β-K2Te2 (P63/mmc) was studied in r2SCAN+rVV10, where its energy above hull (E<sub>hull</sub>) equals 17 meV per atom, its E<sub>coh</sub> per atom equals 2.71 eV atom⁻¹, its mass density equals 3.41 g/cm^3 and its formation energy with SOC equals -0.992 eV atom⁻¹.
NiRh2F12 (P-1) was studied in r2SCAN+U+rVV10, where its energy above hull (E<sub>hull</sub>) equals 0.0 meV per atom and its mass density equals 4.51 g/cm^3.
Within r2SCAN+rVV10, C12H10AgN5O3 (P-1) is found to have an energy above hull (E<sub>hull</sub>) of 388 meV per atom, an E<sub>coh</sub> per atom of 4.91 eV atom⁻¹ and a mass density of 2.09 g/cm^3.
KMgAuSe<sub>2</sub> (Cmme) was studied in r2SCAN+rVV10, where its energy above hull (E<sub>hull</sub>) equals 16 meV per atom, its E<sub>coh</sub> per atom equals 3.45 eV atom⁻¹, its mass density equals 5.24 g/cm^3 and its formation energy with SOC equals -1.046 eV atom⁻¹.
Within r2SCAN+U, CoMnP<sub>2</sub>O<sub>7</sub> (P1) is found to have an energy above hull (E<sub>hull</sub>) of 2 meV per atom and a mass density of 3.90 g/cm^3.
Within r2SCAN+U, Li<sub>6</sub>FeO<sub>4</sub> (P4<sub>2</sub>/nmc) is found to have an energy above hull (E<sub>hull</sub>) of 37 meV per atom and a mass density of 2.70 g/cm^3.
Within r2SCAN, Ba5Ta2O9(O2) (C2/c) is found to have an energy above hull (E<sub>hull</sub>) of 0.0 meV per atom, an E<sub>coh</sub> per atom of 6.23 eV atom⁻¹, a mass density of 6.95 g/cm^3 and a formation energy with SOC of -3.047 eV atom⁻¹.
Within r2SCAN, Ra2InSbO6 (Fm-3m) is found to have an energy above hull (E<sub>hull</sub>) of 0.0 meV per atom, an E<sub>coh</sub> per atom of 4.81 eV atom⁻¹, a mass density of 8.82 g/cm^3 and a formation energy with SOC of -2.312 eV atom⁻¹.
C<sub>2</sub>H<sub>3</sub>K<sub>2</sub>O<sub>5</sub>P (P2<sub>1</sub>/c) was studied in r2SCAN+rVV10, where its energy above hull (E<sub>hull</sub>) equals 105 meV per atom, its E<sub>coh</sub> per atom equals 4.76 eV atom⁻¹ and its mass density equals 2.30 g/cm^3.
In experiments on ZnTi1.5O4 (alloy, spinel, Fd-3m), the density is 4.52 g/cm³ (X-ray density). Within r2SCAN, Zn<sub>2</sub>Ti<sub>3</sub>O<sub>8</sub> (R-3m) is found to have an energy above hull (E<sub>hull</sub>) of 92 meV per atom, an E<sub>coh</sub> per atom of 5.79 eV atom⁻¹ and a mass density of 4.61 g/cm^3.
Within r2SCAN+rVV10, Rb<sub>2</sub>PbHfS<sub>4</sub> (C2/c) is found to have an energy above hull (E<sub>hull</sub>) of 0.0 meV per atom, an E<sub>coh</sub> per atom of 4.45 eV atom⁻¹, a mass density of 5.36 g/cm^3 and a formation energy with SOC of -1.446 eV atom⁻¹.
Within r2SCAN+rVV10, Tl<sub>3</sub>Pm<sub>2</sub>AcTe<sub>6</sub> (C2/m) (remark: 4f levels left out) is found to have an energy above hull (E<sub>hull</sub>) of 13 meV per atom, a mass density of 7.12 g/cm^3 and a formation energy with SOC of -1.233 eV atom⁻¹.
NpO<sub>2</sub>(SeO<sub>3</sub>) (P2<sub>1</sub>/m) was studied in r2SCAN+rVV10 (remark: One compound that might be among its lowest competing phases, Np3O4(SeO3)3 (from the Materials Project, space group Pbca, with 152 atoms in its primitive cell), went uncalculated, so the energy above the hull may be too low), where its energy above hull (E<sub>hull</sub>) equals 0.0 meV per atom.
Within r2SCAN, Li3GdAs2 (P-3m1) is found to have an energy above hull (E<sub>hull</sub>) of 0.0 meV per atom, an E<sub>coh</sub> per atom of 3.56 eV atom⁻¹ and a mass density of 5.11 g/cm^3.
C<sub>4</sub>H<sub>7</sub>N<sub>3</sub>O<sub>4</sub>S (P2<sub>1</sub>/c) was studied in r2SCAN+rVV10, where its energy above hull (E<sub>hull</sub>) equals 146 meV per atom, its E<sub>coh</sub> per atom equals 4.55 eV atom⁻¹ and its mass density equals 1.86 g/cm^3.
Ba<sub>3</sub>PuO<sub>6</sub> (P2<sub>1</sub>/c) was studied in r2SCAN+U, where its energy above hull (E<sub>hull</sub>) equals 0.0 meV per atom and its mass density equals 6.84 g/cm^3.
Within r2SCAN, ZnIrSbO<sub>6</sub> (P4<sub>2</sub>nm) is found to have an energy above hull (E<sub>hull</sub>) of 34 meV per atom, an E<sub>coh</sub> per atom of 4.41 eV atom⁻¹, a mass density of 7.94 g/cm^3 and a formation energy with SOC of -1.284 eV atom⁻¹.
Rb2YP2S7 (C2) was studied in r2SCAN+rVV10, where its energy above hull (E<sub>hull</sub>) equals 0.0 meV per atom, its E<sub>coh</sub> per atom equals 4.12 eV atom⁻¹ and its mass density equals 2.96 g/cm^3.
Within r2SCAN+rVV10, Cs<sub>3</sub>NaZn<sub>2</sub>Cl<sub>8</sub> (P-3m1) is found to have an energy above hull (E<sub>hull</sub>) of 9 meV per atom, an E<sub>coh</sub> per atom of 3.22 eV atom⁻¹ and a mass density of 3.26 g/cm^3.
KGdPdO3 (C2/m) was studied in r2SCAN, where its energy above hull (E<sub>hull</sub>) equals 6 meV per atom, its E<sub>coh</sub> per atom equals 5.08 eV atom⁻¹ and its mass density equals 6.44 g/cm^3.
Within r2SCAN, BaGd2O4 (Pnma) is found to have an energy above hull (E<sub>hull</sub>) of 0.0 meV per atom, an E<sub>coh</sub> per atom of 6.54 eV atom⁻¹ and a mass density of 7.57 g/cm^3.
Within r2SCAN, ZnIn<sub>2</sub>SnP<sub>4</sub> (I-42m) is found to have an energy above hull (E<sub>hull</sub>) of 8 meV per atom, an E<sub>coh</sub> per atom of 3.20 eV atom⁻¹, a mass density of 4.62 g/cm^3 and a formation energy with SOC of -0.318 eV atom⁻¹.
In the lab, K3PO4 (Pnma) shows a density of 2.61 g/cm³. Within r2SCAN, potassium orthophosphate (K<sub>3</sub>PO<sub>4</sub>) (Pnma) is found to have an energy above hull (E<sub>hull</sub>) of 0.0 meV per atom, an E<sub>coh</sub> per atom of 4.56 eV atom⁻¹ and a mass density of 2.63 g/cm^3.
Within r2SCAN+rVV10, RbSrZnBr<sub>5</sub> (C2/c) is found to have an energy above hull (E<sub>hull</sub>) of 53 meV per atom, an E<sub>coh</sub> per atom of 3.24 eV atom⁻¹ and a mass density of 3.66 g/cm^3.
Within r2SCAN, CaPaNb<sub>2</sub>O<sub>8</sub> (I-4) is found to have an energy above hull (E<sub>hull</sub>) of 41 meV per atom, an E<sub>coh</sub> per atom of 6.96 eV atom⁻¹, a mass density of 6.28 g/cm^3 and a formation energy with SOC of -3.286 eV atom⁻¹.
NaAlTa(PO4)3 (R3c) was studied in r2SCAN, where its energy above hull (E<sub>hull</sub>) equals 0.0 meV per atom, its E<sub>coh</sub> per atom equals 5.90 eV atom⁻¹, its mass density equals 3.77 g/cm^3 and its formation energy with SOC equals -2.737 eV atom⁻¹.
Within r2SCAN+rVV10, LiPdCl<sub>4</sub> (P2<sub>1</sub>/c) is found to have an energy above hull (E<sub>hull</sub>) of 20 meV per atom, an E<sub>coh</sub> per atom of 3.03 eV atom⁻¹ and a mass density of 3.38 g/cm^3.
Within r2SCAN+rVV10, C<sub>6</sub>H<sub>16</sub>N<sub>2</sub>O<sub>6</sub> (P2<sub>1</sub>) is found to have an energy above hull (E<sub>hull</sub>) of 116 meV per atom, an E<sub>coh</sub> per atom of 4.28 eV atom⁻¹ and a mass density of 1.47 g/cm^3.
Rb5AuO2Te (P4/mmm) was studied in r2SCAN+rVV10, where its energy above hull (E<sub>hull</sub>) equals 0.0 meV per atom, its E<sub>coh</sub> per atom equals 2.98 eV atom⁻¹, its mass density equals 4.37 g/cm^3 and its formation energy with SOC equals -1.178 eV atom⁻¹.
Within r2SCAN, Li<sub>4</sub>PdPuO<sub>6</sub> (C2) is found to have an energy above hull (E<sub>hull</sub>) of 78 meV per atom, an E<sub>coh</sub> per atom of 4.63 eV atom⁻¹, a mass density of 6.48 g/cm^3 and a formation energy with SOC of -2.089 eV atom⁻¹.
KNa<sub>2</sub>PuCl<sub>6</sub> (R3) was studied in r2SCAN+U, where its energy above hull (E<sub>hull</sub>) equals 31 meV per atom and its mass density equals 3.11 g/cm^3.
Within r2SCAN, Cu<sub>2</sub>F<sub>5</sub> (C2/c) is found to have an energy above hull (E<sub>hull</sub>) of 6 meV per atom, an E<sub>coh</sub> per atom of 3.47 eV atom⁻¹ and a mass density of 4.76 g/cm^3.